Simulation summary

Compound & Symmetry & Case & Theory & Remark & Result & observed \\
\hline
tetragonal AlW4V5 & P4/mmm, #123 & - & r2SCAN & - & closest V–W contact distance 2.60 angstrom; closest V–Al contact distance 2.67 angstrom & - \\
trigonal Sn2Mg2CaBa & P-3m1, #164 & - & r2SCAN & - & average Ba Bader charge 1.26 e; average Ca Bader charge 1.29 e; average Mg Bader charge 1.37 e; average Sn Bader charge -2.64 e & - \\
post-perovskite MgGeO3 & - & Si_Mg defect, sublattice concentration 1/6 & DD-r2SCANH & - & theoretical widest DOS gap near the Fermi level E_F 2.981 eV; theoretical ε(lowest unoccupied) − ε(highest occupied) 2.634 eV & undoped MgGeO3 (Pbca): optical gap = 5.68 eV (polycrystal, 295 K, diffuse reflectance) \\
cubic GaWFe2 & Fm-3m, #225 & - & r2SCAN & - & electronic density of states at the Fermi level N(E_F) 0.40 per eV per atom & - \\
orthorhombic MgSr5Ba3 & Imm2, #44 & biaxial ε_∥ = +0.75%, (010) plane & MS1 & - & density of electronic states g(E) within roughly 0.2 eV on either side of the Fermi level 1.057 states/eV per atom & - \\
Ca3PbF8 & Pm-3m & -0.8% biaxial strain in the (001) plane & r2SCAN & - & lowest optical phonon frequency at Γ (imaginary shown as negative) 107.3 cm⁻¹; mean electronic dielectric constant ε_∞ 2.462; mean long-wavelength refractive index 1.569; n_e − n_o 0.005 & - \\
diamond cubic Si & Fd-3m, #227 & As_Si–N_Si & HSE06 & shallow levels aren't counted & q (only stable state) 0 e & - \\
tetragonal BiSnLa & P4/nmm, #129 & - & r2SCAN & - & ρ 8.09 g cm⁻³; energy relative to competing phases 159 meV atom⁻¹; cohesive energy (E_coh) 3.87 eV per atom; electronic density of states at the Fermi level N(E_F) 0.58 per eV per atom & - \\
trigonal InFeAg2O4 & P-3m1, #164 & - & r2SCAN + SOC & - & MAE per unit volume 0.34 MJ/m³; magnetic anisotropy energy (MAE) 0.23 meV per magnetic atom & - \\
rhombohedral Eu2BN2Cl & R-3m, #166 & - & r2SCAN & - & mean Eu Bader volume 20.3 Å³; mean B Bader volume 4.0 Å³; mean N Bader volume 21.9 Å³; mean Cl Bader volume 29.9 Å³ & - \\
monoclinic AuLuCaTe3 & P2_1/m, #11 & - & r2SCAN+rVV10 & - & average volume per atom 28.4 Å3/atom & - \\
rhombohedral Ti6NiN7 & R-3, #148 & - & PBEsol+DMFT at 600 K with a fixed double counting & - & magnetic-ion character at the poorer band edge in DMFT, set to 0 if gapless or if a wide band determines the gap 0.00 % & - \\
triclinic C4H7N8NaO3 & P-1, #2 & conduction-band electrons & r2SCAN + SOC & - & Seebeck coefficient α for a doping density of 1e+18/cm³ at 900 K -766 μV/K; Seebeck coefficient α for a doping density of 1e+19/cm³ at 900 K -568 μV/K; Seebeck coefficient α for a doping density of 1e+20/cm³ at 900 K -369 μV/K; Seebeck coefficient α for a doping density of 1e+21/cm³ at 900 K -171 μV/K & - \\
monoclinic CoNaRbBr4 & P2_1/m, #11 & - & r2SCAN+U+rVV10 & - & maximum sphere-projected spin moment 2.58 μ_B & - \\
Mn3ZnSeTe3 & P3m1 & on the lattice of Cd3ZnSeTe3 & PBEsol+DMFT & - & theoretical energy gap 1.30 eV & - \\
baddeleyite (ZrO2) & - & uniaxial strain ε = -3.6% along [010] & r2SCAN & - & lowest optical phonon frequency at Γ (imaginary shown as negative) 98.87 cm⁻¹; average lattice thermal conductivity at 300 K 10.69 W m⁻¹ K⁻¹; direction-averaged lattice contribution to the thermal conductivity at 300 K with every element isotopically pure 10.79 W m⁻¹ K⁻¹ & ZrO2 (monoclinic, P21/c): thermal conductivity = 7.1 W/(m K) (ceramic, 298 K, undoped) \\
monoclinic Th8FeS17 & C2/m, #12 & - & r2SCAN & - & magnetic moment 0.00 Bohr magnetons per atom & - \\
tetragonal RuMnLaGe2 & I-4m2, #119 & - & r2SCAN & - & La-5d N(E_F) per eV per La atom 0.43; La-4f N(E_F) per eV per La atom 0.051; Mn-3d N(E_F) per eV per Mn atom 0.24; Ru-4d N(E_F) per eV per Ru atom 0.47; Ge-4s N(E_F) per eV per Ge atom 0.022; Ge-4p N(E_F) per eV per Ge atom 0.14 & - \\
monoclinic Ag4TeO5 & C2/c, #15 & - & r2SCAN & - & tellurium electric field gradient (V_zz) -9.15 ×10²¹ V/m²; quadrupole asymmetry parameter for tellurium 0.78 & - \\
orthorhombic PtPd3B & Immm, #71 & - & r2SCAN & - & second-order elastic constant C11 280 GPa; second-order elastic constant C12 171 GPa; second-order elastic constant C13 155 GPa; second-order elastic constant C22 213 GPa; second-order elastic constant C23 171 GPa; second-order elastic constant C33 235 GPa & - \\
rhombohedral CsLi2AsI6 & R-3, #148 & - & r2SCAN & - & B_0 10 GPa & - \\
tetragonal RhCoTi2 & P4/mmm, #123 & - & r2SCAN & - & wavelength of the dip in R(λ) 570 nm; reflectance R(λ_dip) 44 % & - \\
monoclinic In2Pd8V & C2/m, #12 & - & r2SCAN & - & ω_p 2.92 eV; v_F,rms 3.28 ×10⁵ m/s; product of resistivity and mean free path 21.2 ×10⁻¹⁶ Ω m²; minimum plasma frequency 2.75 eV; maximum plasma energy ħω_p 3.05 eV; resistivity–mean free path product along the best axis 18.7 ×10⁻¹⁶ Ω m² & - \\
trigonal ZnCd5S5Se & P3m1, #156 & - & PBEsol & doubtful & mean electronic dielectric constant ε_∞ 6.447; average lattice thermal conductivity at 300 K 9.583 W m⁻¹ K⁻¹; in-plane (⊥ c) lattice thermal conductivity at 300 K 10.54 W m⁻¹ K⁻¹; phonon thermal conductivity along the c-axis at 300 K 7.664 W m⁻¹ K⁻¹; direction-averaged lattice contribution to the thermal conductivity at 300 K with every element isotopically pure 9.964 W m⁻¹ K⁻¹; mean long-wavelength refractive index 2.539 & - \\
cubic CuRbH2 & Fd-3m, #227 & - & r2SCAN & - & average volume per atom 14.6 Å3/atom & - \\
orthorhombic CH5FO4PSc & P2_12_12_1, #19 & - & r2SCAN+rVV10 and r2SCAN & signs depend on the cell's orientation & piezoelectric constant d14 -1.3 pC/N; piezoelectric constant d25 -6.0 pC/N; piezoelectric constant d36 -4.0 pC/N & - \\
rhombohedral SnTiHfS6 & R-3, #148 & 0% unlike-species pairs, R-3 ordering & r2SCAN+D3(BJ) & - & formation energy from the elements -1.28 eV per atom & - \\
trigonal Ir2EuP2 & P3_221, #154 & 600 K & r2SCAN & - & percentage ratio of third-order to harmonic forces under classical thermal sampling 23; percentage share of four-phonon interactions in the scattering of heat-conducting phonons 8; 100 × κ_C/(κ_P + κ_C) 5 & - \\
C5H7Cl2N5 & Pnma & - & r2SCAN+rVV10 & - & ΔE_hull 125 meV atom⁻¹; cohesive energy (E_coh) 4.57 eV per atom; ρ 1.73 g cm⁻³ & - \\
triclinic NbCaF6 & P-1, #2 & - & r2SCAN shifted to the HSE06 gap & - & refractive index at 589 nm at 36° to the c axis 1.46; refractive index n at 56° from [100] (λ = 589 nm) 1.48; n(589 nm) at 52° from the b axis 1.48 & - \\
monoclinic MgCu2Se2 & P2_1, #4 & - & r2SCAN & - & average volume per atom 21.2 Å3/atom & - \\
orthorhombic CoAsS & Pmn2_1, #31 & - & HSE06 & - & theoretical energy gap 0.82 eV & CoAsS (cobaltite, Pca21): band gap = 0.6 eV (298 K) \\